First-principles data

C8H10ClNO (space group P-1) by HSE06+D3 → atomic volume 9 A^3/atom
Cs$_{2}$Sn$_{2}$O$_{3}$ (cesium tin oxide) (space group I2$_{1}$3, no. 199) by r²SCAN+rVV10 → atomic volume 25 A^3/atom [experiment: Cs2Sn2O3 (Pnma): volume = 26.63 Å³/atom (diffraction)]
K$_{2}$AlRhSeS$_{3}$ (space group Cm, no. 8), superlattice with 2/2 periodicity by PBEsol → atomic volume 21 A^3/atom
GeSeBr (space group C2/m, no. 12) by r²SCAN+rVV10 → atomic volume 31 A^3/atom
Co-Cu-Sn compound CoCu$_{4}$Sn (space group F-43m, no. 216) by r2SCAN (remark: not the ground state) → atomic volume 13 A^3/atom
Ca-Pd-Au compound Ca$_{8}$Pd$_{3}$Au$_{2}$ (space group Cmmm, no. 65) by r2SCAN → atomic volume 27 A^3/atom
Cs$_{4}$Pu$_{3}$O$_{10}$ (cesium plutonium oxide) (space group Amm2, no. 38) by r2SCAN → atomic volume 18 A^3/atom
Ir-Ni-Cu compound Ir$_{3}$Ni$_{2}$Cu (space group P3m1, no. 156) by PET-OMat-S (machine-learned potential) → atomic volume 13 A^3/atom
K$_{2}$AlH$_{5}$ (potassium aluminum hydride) (space group P4/mmm, no. 123) by r2SCAN → atomic volume 15 A^3/atom
AlB$_{4}$N$_{5}$ (space group R3m, no. 160), (0001)-plane biaxial strain: +0.5% by GFN1-xTB (tight binding) → atomic volume 7 A^3/atom
FeCo2AlC (space group P4/mmm), -2% biaxial strain in the (100) plane by HSE06 (remark: doubtful) → atomic volume 11 A^3/atom
Ga$_{4}$SnSb$_{2}$Se (space group I-42m, no. 121) by MACE-MPA-0 (machine-learned potential) → atomic volume 29 A^3/atom
CaCd (space group Pnma) by MACE-MPA-0 (machine-learned potential) → atomic volume 30 A^3/atom
Ti-Cr-Ru compound Ti$_{2}$CrRu (space group P4/mmm, no. 123) by r2SCAN → atomic volume 15 A^3/atom
Mn$_{2}$NiRh$_{5}$B$_{2}$ (manganese nickel rhodium boride) (space group P4/mbm, no. 127) by r2SCAN → atomic volume 12 A^3/atom
C$_{11}$H$_{15}$CuCl$_{2}$N$_{2}$O$_{2}$ (space group P1, no. 1), pressurized to 4 GPa by r²SCAN+D3(BJ) → atomic volume 8 A^3/atom
CuCd(SeO$_{3}$)$_{2}$ (space group P2$_{1}$/c, no. 14) by B3LYP → atomic volume 16 A^3/atom [experiment: volume = 14.13 Å³/atom (293 K, diffraction)]
C$_{10}$H$_{8}$Br$_{2}$Cl$_{2}$N$_{2}$Pt (space group P-1, no. 2), pressurized to 4 GPa by PET-MAD-S 1.6+D3(BJ) (machine-learned potential) → atomic volume 11 A^3/atom [experiment: C10H8Br2Cl2N2Pt (P-1) at ambient pressure: volume = 13.07 Å³/atom (150 K, diffraction)]
NaSrFeF$_{6}$ (sodium strontium iron fluoride) (space group P2$_{1}$2$_{1}$2$_{1}$, no. 19) by r²SCAN+U → atomic volume 14 A^3/atom [experiment: volume = 14.51 Å³/atom (diffraction)]
C$_{32}$H$_{22}$O$_{2}$ (space group P-1, no. 2) by r²SCAN+rVV10 → atomic volume 9 A^3/atom
Ru-Pt compound RuPt$_{2}$ (space group P-3m1, no. 164) by LDA → atomic volume 14 A^3/atom
V-Pb compound VPb$_{2}$ (space group P6$_{2}$22, no. 180) by PBEsol (remark: not the ground state) → atomic volume 22 A^3/atom
MnP-type FeAs by r2SCAN → atomic volume 14 A^3/atom [experiment: volume = 13.82 Å³/atom (diffraction)]
ZnCoO$_{2}$ (zinc cobalt oxide) (space group P3m1, no. 156) by r²SCAN+U → atomic volume 12 A^3/atom
InGa$_{2}$TeSe$_{2}$ (space group P3m1, no. 156), (0001)-plane biaxial strain: +2% by HSE06+D3 → atomic volume 29 A^3/atom
PdNi$_{2}$InSb (palladium nickel indium antimonide) (space group P3m1, no. 156) by LDA → atomic volume 16 A^3/atom
Ga2SiTe (space group P-4m2) by PBEsol → atomic volume 25 A^3/atom
HfNi6Si6 (space group P6/mmm) by PBEsol → atomic volume 12 A^3/atom
Re-W-Cr compound ReWCr$_{10}$ (space group P-1, no. 2), (001)-plane biaxial strain: +3% by r²SCAN+rVV10 → atomic volume 12 A^3/atom
InAl$_{2}$N$_{3}$ (indium aluminum nitride) (space group I-4m2, no. 119), pressurized to 5 GPa by PBEsol → atomic volume 12 A^3/atom
ScTi3 (space group P63/mmc) by r2SCAN → atomic volume 19 A^3/atom
double perovskite Sr$_{2}$AlTaO$_{6}$ by SevenNet-0 (machine-learned potential) → atomic volume 12 A^3/atom